Computed values

formula & symmetry & case & theory & remark & result & experimental value \\
\hline
AcZnAl$_3$ & I4mm & - & DFT-r2SCAN & - & occupation n_3p per Al atom 2.3; aluminum 3p band centre (filled states only, Fermi level at zero) -3.34 eV & - \\
HfNb$_3$C$_4$ & Pm$\bar{3}$m & - & DFT-r2SCAN & - & elastic modulus c$_{11}$ 640 GPa; elastic modulus c$_{12}$ 123 GPa; elastic modulus c$_{44}$ 185 GPa & - \\
RhPSe & Pmn2$_1$ & - & DFT-r2SCAN & - & hull distance 45 meV atom⁻¹; energy of cohesion 4.50 eV per atom; density 6.94 g/cm³ & RhPSe (pyrite-type derivative): density = 7.26 g/cm³ (298 K, ordered, X-ray density) \\
Ca$_2$CrO$_3$(PO$_4$) & Cm & - & r2SCAN+U & - & electron effective mass m* 4.30 m₀ & - \\
V$_2$WCr$_6$ & R$\bar{3}$ & - & DFT-r2SCAN & - & average Bader charge of V 0.47 e; average Bader charge of W -0.88 e; average Bader charge of Cr -0.01 e & - \\
cubic CaAuBi & - & isolated Hf solute atom & r2SCAN+rVV10 & it replaces Ca & dissolution enthalpy under solute-saturated conditions 1.51 eV; ΔV -4.1 Å³ per solute atom & - \\
KInMoWO$_8$ & P3m1 & - & DFT-PBEsol & - & E$_{form}$ -2.03 eV per atom & - \\
Zr2PTe & R3m & - & DFT-r2SCAN & - & rigidity modulus 62.0 GPa; modulus of elasticity 156 GPa; Poisson's ratio σ 0.26; density 6.57 g/cm³; bulk modulus of elasticity 107 GPa; universal elastic anisotropy index 0.42 & - \\
Ba4Hg3In & I4/mmm & - & DFT-r2SCAN & - & ratio of absorption cross-section to particle volume for a small sphere suspended in water at wavelengths of 400 to 700 nm 41 μm²/μm³; ratio of absorption cross-section to particle volume for a small sphere suspended in water at wavelengths of 700 to 1350 nm 6.7 μm²/μm³ & - \\
Tl$_3$Fe$_2$Cl$_9$ & P$\bar{3}$m1 & - & r2SCAN+U+rVV10 & - & Neel temperature 139 K; T$_{MFA}$ 288 K; Weiss temperature θ$_W$ -371 K; energy width of the spin-wave spectrum 28 meV; speed of the fastest magnons 11 km/s; magnon velocity (minimum) 9.0 km/s & - \\
LaAu$_4$Ge$_2$ & Cmmm & - & DFT-r2SCAN & - & imaginary dielectric function ε$_2$ (interband only) at 0.5 eV 43; imaginary dielectric function ε$_2$ (interband only) at 0.75 eV 41; imaginary dielectric function ε$_2$ (interband only) at 1 eV 33; imaginary dielectric function ε$_2$ (interband only) at 1.25 eV 25; imaginary dielectric function ε$_2$ (interband only) at 1.5 eV 19; imaginary dielectric function ε$_2$ (interband only) at 2 eV 16 & - \\
amorphous ZrO2 & - & Rh on Zr's site, mean over sites & DFT-r2SCAN & the same calculation in HSE06 failed its lab check; a learned potential made the glass & (1+/0) thermodynamic transition level above the valence band edge 0.78 eV; (0/1-) thermodynamic transition level above the valence band edge 1.42 eV; (1-/2-) thermodynamic transition level above the valence band edge 2.77 eV; (2-/3-) thermodynamic transition level above the valence band edge 3.18 eV; (1+/1-) thermodynamic transition level above the valence band edge 1.10 eV & - \\
LaI$_2$Br & Cmcm & - & r2SCAN+rVV10 & - & electric field gradient (EFG) V$_{zz}$ at lanthanum nuclei -5.70 ×10²¹ V/m²; asymmetry parameter η of the La EFG tensor 0.17; size of the La NMR quadrupolar coupling C$_Q$ 28.4 MHz; highest La NQR frequency 6.06 MHz; electric field gradient (EFG) V$_{zz}$ at iodine nuclei -8.32 ×10²¹ V/m²; asymmetry parameter η of the I EFG tensor 0.90 & - \\
Cs2TlCl5 & Pnma & - & r2SCAN+rVV10 & - & mean atomic volume 32.0 Å^3/atom & volume = 32.49 Å³/atom (diffraction) \\
PtGeS3 & C2/m & holes & HSE06 with spin–orbit coupling & - & Seebeck coefficient α for a doping density of 1e+18/cm³ at 300 K 513 μV/K; Seebeck coefficient α for a doping density of 1e+19/cm³ at 300 K 316 μV/K; Seebeck coefficient α for a doping density of 1e+20/cm³ at 300 K 134 μV/K; Seebeck coefficient α for a doping density of 1e+21/cm³ at 300 K 32 μV/K & - \\
Fr$_3$Ca$_2$I$_2$Br$_5$ & I4/mmm & - & r2SCAN+rVV10 shifted to the HSE06 gap & - & long-wavelength refractive index 1.78; ε$_{inf}$ 3.17; refractive index at 589 nm 1.82; long-wavelength Δn 0.012; birefringence Δn at 589 nm 0.014; ν$_d$ 31 & - \\